First-principles data

Formula & Space group & measured & Method & Remark & Result \\
\hline
Be2Zn3S3Te2 & R3m & - & MACE-MPA-0 (machine-learned potential) & - & bulk elastic modulus 55 GPa \\
Cd2TeSe & P3m1 & - & r²SCAN+rVV10 & - & valence-band separation E_v1 − E_v2 0.00 eV \\
La2InAl3 & Fmmm & - & r2SCAN & metallic, and in good metals electrons carry most of the heat & Pugh's ratio B/G 1.33; speed of sound (longitudinal) 5.02 km s⁻¹; speed of sound (transverse waves) 3.08 km s⁻¹; average sound speed v_avg 3.40 km s⁻¹; Debye temperature T_D 338 K; minimum lattice thermal conductivity κ_min 0.70 W m⁻¹ K⁻¹ \\
XA-type Fe2CoSi & - & saturation moment per atom 1.22 μB (polycrystal, 5 K, SQUID magnetometry at 5 T) & r2SCAN & - & net spin moment 1.3 μB/atom \\